Calculations on SnS (Cmc21) with HSE06 hybrid DFT yield a theoretical minimum direct band gap of 1.58 eV. As measured, SnS (orthorhombic puckered-layer (Pmcn), Pnma) has a smallest direct gap of 1.28 eV (300 K, polarized reflection/transmission).
Calculations on LiSm3SiS7 (P6_3) with HSE06 hybrid DFT (remark: 4f levels left out) yield a theoretical minimum direct band gap of 2.93 eV.
Calculations on La3YO6 (Ia-3) with HSE06 hybrid DFT yield a theoretical minimum direct band gap of 4.77 eV and a bandgap calculated with spin–orbit coupling (SOC) of 4.51 eV.
With HSE06 hybrid DFT, we obtain for RbTl2V3F12 (R-3m) a theoretical minimum direct band gap of 3.16 eV and a bandgap calculated with spin–orbit coupling (SOC) of 3.15 eV.